compound	space group	system	method	remark	result	expt.
Bi3FeCr2O12	C2/c	-	r²SCAN+U	-	Bi 6s orbital occupancy per atom 1.8; mean energy of the filled bismuth 6s states measured from the valence band edge -7.88 eV; Bi 6p orbital occupancy per atom 1.2; mean energy of the filled bismuth 6p states measured from the valence band edge -3.70 eV; Fe 3d orbital occupancy per atom 5.7; mean energy of the filled iron 3d states measured from the valence band edge -5.42 eV	-
CaY2O4	Fd-3m	-	r²SCAN	-	vib. free energy (50 K) 57 meV/atom; vib. free energy (100 K) 56 meV/atom; vib. free energy (200 K) 47 meV/atom; vib. free energy (298 K) 30 meV/atom; vib. free energy (600 K) -61 meV/atom; vib. free energy (1000 K) -238 meV/atom	-
Au2InSn2Sb	P-4m2	-	r²SCAN	-	density of states N(E) averaged over approximately EF ± 0.2 eV 0.393 states/eV per atom; orientationally averaged unscreened plasma frequency 6.077 eV; ħω_p,ab 5.870 eV; bare c-axis plasma frequency ωp,c 6.470 eV; ⟨ρλ⟩ (orientational average) 13.64 10⁻¹⁶ Ω m²; basal-plane resistivity scaling figure of merit (ρ0λ) 14.27 10⁻¹⁶ Ω m²	-
LiBa3RhO6	C2/c	-	r²SCAN	-	Ba 5p orbital occupancy per atom 5.8; mean energy of the filled barium 5p states measured from the valence band edge -11.38 eV; Rh 4d orbital occupancy per atom 6.7; mean energy of the filled rhodium 4d states measured from the valence band edge -4.17 eV; O 2p orbital occupancy per atom 5.2; mean energy of the filled oxygen 2p states measured from the valence band edge -2.38 eV	-
TiW3(PO4)6	P1	-	r²SCAN+U	-	ΔEf -2.5 eV/atom	-
TiAuIn2	P4/mmm	-	r²SCAN	-	magnetic moment per atom 0.0 μ_B/atom	-
RbKCaSnO4	P2/m	-1.5% isotropic strain within the (001) plane	PBEsol	-	lowest zone-center optical phonon frequency (negative if imaginary) 77.55 cm^-1; direction-averaged optical dielectric constant 3.725; polarization-averaged long-wavelength refractive index 1.930	-
CaGeSiO5	C2/c	Li on Ca's site, in the growth that favours it most	r²SCAN with HSE06 band edges	further charges may be stable	defect formation energy ΔHD,q (q = +1, EF = EV) 2.62 eV; defect formation energy ΔHD,q (q = 0, EF = EV) 1.63 eV; defect formation energy ΔHD,q (q = -1, EF = EV) 3.17 eV	-
cubic TaC	-	-	r²SCAN	-	volume per atom 11 Å³/atom	volume = 11.04 Å³/atom (diffraction)
CuAuS4	P2/c	p-type carriers	HSE06 with spin–orbit coupling	-	S at carrier concentration 1e+18 cm⁻³ and T = 300 K 474 μV K⁻¹; S at carrier concentration 1e+19 cm⁻³ and T = 300 K 282 μV K⁻¹; S at carrier concentration 1e+20 cm⁻³ and T = 300 K 125 μV K⁻¹; S at carrier concentration 1e+21 cm⁻³ and T = 300 K 41 μV K⁻¹	-
VZrCrRu	P4mm	keeping the TaZrCrRu lattice	WC	-	density of states N(E) averaged over approximately EF ± 0.2 eV 0.781 states/eV per atom; average vF 3.263 10⁵ m/s; spin polarization ratio near the Fermi energy -39.95 %; largest local magnetic moment (spin contribution) 1.158 Bohr magnetons	-
PdSiSeS2	C2/m	at a temperature of 600 K	r²SCAN+rVV10	-	ω at 50% κph accumulation 65 cm^-1; ω at 90% κph accumulation 180 cm^-1	-
Mg4Sb2O9	P-3c1	antimony interstitial	r²SCAN with HSE06 band edges	further charges may be stable	(5+/3+) level relative to the valence band maximum 1.81 eV; (5+/3+) level's depth below the conduction band minimum 3.01 eV	-
Mg2ZnO3	P-3m1	(10-11) surface, ending in half a plane of Zn over O, from the bulk band edges	r²SCAN	-	conduction band minimum below the vacuum level 1.4 eV	-
Li3SmTb2Te6	C2/m	-	r²SCAN+rVV10	-	VB1–VB2 splitting 0.00 eV	-
B-Ta2O5	-	uniaxial strain ε = +1.5% along [100]	GW (G0W0@r²SCAN)	-	calculated band gap Eg 4.6 eV	unstrained Ta2O5 (phase not stated): band gap = 4.0 eV
AgAlO2	P63/mmc	-	r²SCAN shifted to the HSE06 gap	-	n⊥c (λ = 589 nm) 2.30; index of refraction for c-polarized light (589 nm) 2.20	-
RbK3Cd2Pb2	Pm	-	r²SCAN with spin–orbit coupling	-	valence-band spin splitting 14 meV; conduction band spin-splitting energy 9 meV	-
Ga4PAs3	P3m1	-	r²SCAN	without LO-TO splitting	top zone-centre optical mode 363 cm^-1	-
CsLi2AcBi2	P-3m1	-	r²SCAN with spin–orbit coupling	-	Eg (r2SCAN+SOC) 0.46 eV	-
Zr5NbC5	C2/m	Hf substituting for Zr (site 1 of 3), 1 in 15	r²SCAN+D3(BJ)-ATM	doubtful: it includes the strain energy of another functional's geometry	ΔE_sub 0.0 eV	-
AgIrPt4Al8	P2/m	-	HSE06	-	ΔEf -1.0 eV/atom	-
CsAuPSeS2	C2/m	at a temperature of 300 K	r²SCAN+rVV10	-	median mean free path of heat carriers 20 nm; median vg (heat carriers) 1.5 km/s; median heat-carrier lifetime 11 ps	-
CoNi6Rh2	C2/m	-	r²SCAN	-	nearest-neighbour Co–Ni distance 2.44 Å; closest Ni–Ni contact distance 2.44 Å; nearest-neighbour Ni–Rh distance 2.52 Å	-